1. cubic CdF2: PBE cell volume per atom 14 A^3/atom; vs observed: volume = 13.03 Å³/atom (diffraction)
2. BaMn2PSi [P4/mmm, No. 123]: r²SCAN cell volume per atom 21 A^3/atom
3. BCsSe2 [C2/c, No. 15]: r²SCAN cell volume per atom 30 A^3/atom
4. Cu2KPt2Sb2 [R-3m, No. 166]: r²SCAN cell volume per atom 22 A^3/atom
5. AlH3 [R-3c], at 20 GPa: PBEsol cell volume per atom 6 A^3/atom; vs observed: AlH3 (Pnnm) at ambient pressure: volume = 9.52 Å³/atom (293 K, diffraction)
6. Ba3NTe [P6_3/mmc, No. 194]: PBE cell volume per atom 33 A^3/atom
7. AsLi8Sn [R-3m, No. 166]: PBE cell volume per atom 17 A^3/atom
8. CaCl2CsN3 [Pnma, No. 62]: r²SCAN cell volume per atom 26 A^3/atom